Calculated properties

Calculations on Ag2GeS3 (Cc) (+0.5% biaxial strain in the (010) plane) with HSE03 yield a calculated Eg^dir of 1.376 eV. Experiment gives unstrained Ag2GeS3 (Cmc21) a smallest direct gap of 2.13 eV (powder, UV-vis diffuse reflectance).

Calculations on negative charge carriers (e⁻) in tetragonal sodium tetrahydroaluminate with r2SCAN + SOC yield a maximum S²σ/τ at 300 K of 21 ×10¹⁰ W/(m K² s), a maximum S²σ/τ at 600 K of 65 ×10¹⁰ W/(m K² s) and a maximum S²σ/τ at 900 K of 110 ×10¹⁰ W/(m K² s).

Calculations on TbPt2Sn (P63/mmc) with DFT-r2SCAN (remark: metallic, and in good metals electrons carry most of the heat) yield a K/μ of 2.66, a longitudinal wave speed cL of 3.94 km s⁻¹, a transverse wave speed cT of 1.97 km s⁻¹, a mean sound velocity vm of 2.21 km s⁻¹, a Debye temp. of 242 K and a glass limit of κ_lat of 0.59 W/mK.

With r2SCAN + SOC, we obtain for C₆H₂₄F₂N₁₂O₁₀P₂ (P1) a r2SCAN gap with SOC of 5.24 eV.

Calculations on NiSe₃U (Pnma) with DFT-r2SCAN yield a crystal density of 8.29 g cm⁻³, an E_compound − E_competing phases of 45 meV atom⁻¹, an E_coh per atom of 4.58 eV per atom and a total density of states (TDOS) at EF of 0.08 per eV per atom.

Calculations on He interstitial migration in zinc blende ZnSe (q=0) with DFT-HSE06 (remark: this method missed its lab check) yield an E_mig for diffusion in three dimensions of 0.63 eV.

Calculations on the (211) surface of Cu₂O₄Y (I4₁/a) (top layer O, then YO₂, from the bulk band edges) with DFT-HSE06 yield a surface electron affinity (EA) of 4.69 eV.

Calculations on PbIn2F4 (I4/mmm) with DFT-HSE06 yield a calculated minimum direct band gap of 2.58 eV, a calculated band gap including spin-orbit coupling of 1.15 eV and a calculated Eg^dir (with SOC) of 2.53 eV.